Calculations on chalcopyrite copper aluminum diselenide with LC-ωPBE yield a calculated E<sub>gap</sub> of 7.18 eV. In experiments on it, the band gap is 2.7 eV. With WC, we obtain for Sr2Sn (space group Pnma) a calculated E<sub>gap</sub> of 0.24 eV. With PBEsol, we obtain for B6As5Sb (space group Cm) a calculated E<sub>gap</sub> of 0.78 eV. Calculations on Cd5OSe4 (space group I-4m2) (on the lattice of Cd5OS4) with TASK yield a calculated E<sub>gap</sub> of 1.77 eV. Calculations on CaFS<sub>2</sub>Sb (space group P4/nmm, no. 129) with rev-vdW-DF2 yield a calculated E<sub>gap</sub> of 0.00 eV. With rVV10, we obtain for γ-glycine (C2H5NO2) (space group P31) (at 1 GPa) a calculated E<sub>gap</sub> of 4.82 eV. As measured, C2H5NO2 (P31) at ambient pressure has an optical gap of 4.86 eV (UV-vis transmission). Calculations on Al<sub>3</sub>AsInP<sub>3</sub> (space group P3m1, no. 156) with HSE06 yield a calculated E<sub>gap</sub> of 2.13 eV. Calculations on MoW<sub>4</sub>Zr (space group F-43m, no. 216) with LDA yield a calculated E<sub>gap</sub> of 0.00 eV. With HSE06, we obtain for Ca2ScNbO6 (space group P21/c) a calculated E<sub>gap</sub> of 4.91 eV. Calculations on YZn<sub>2</sub> (space group P-62m, no. 189) with r²SCAN+SOC yield a calculated E<sub>gap</sub> of 0.00 eV. With HSE06, we obtain for BiGaS<sub>3</sub> (space group P2<sub>1</sub>/m, no. 11) a calculated E<sub>gap</sub> of 2.15 eV. Calculations on the (110) surface of MgSnBi2 (space group I-42d) (9.5 Å film) with HSEsol yield a calculated E<sub>gap</sub> of 0.62 eV. With sX-LDA, we obtain for a 2D form of SeSnTeZn (space group P6<sub>3</sub>mc, no. 186) (layer number N = 1) a calculated E<sub>gap</sub> of 1.67 eV. With r2SCAN, we obtain for TiVMo (space group Imma) a calculated E<sub>gap</sub> of 0.00 eV. With HSE06, we obtain for K<sub>3</sub>Mo<sub>4</sub>O<sub>13</sub>F·3H<sub>2</sub>O (space group P-1, no. 2) a calculated E<sub>gap</sub> of 4.75 eV. Calculations on monoclinic ferric arsenate with HSE06 yield a calculated E<sub>gap</sub> of 4.11 eV.